crystal, symmetry, case, functional, result, expt.
calcite CaCO3, R-3c, -, optB86b-vdW, shear modulus (isotropic average) 33.0 GPa; tensile modulus (isotropic) 87.3 GPa; isotropic Poisson's ratio 0.321; elastic stiffness constant C11 158 GPa; elastic stiffness constant C12 64.2 GPa; elastic stiffness constant C13 59.5 GPa, "shear modulus 32 GPa (295 K, Voigt-Reuss-Hill average of measured elastic constants), Young's modulus 88.3 GPa (polycrystal, pressed powder compact, 8 um particles, extrapolated to zero porosity, beam bending), Poisson's ratio 0.31 (calcite), C11 149.4 GPa (Brillouin spectroscopy), C12 53.9 GPa (calcite), C13 50.76 GPa (calcite, single crystal, 298 K)"
Eu2TiO5, Pnma, for T = 300 K, DFT (r2SCAN), median heat-carrier MFP 62 nm; median velocity of the phonons responsible for heat conduction 3.0 km/s; median lifetime of heat-carrying phonons 19 ps, -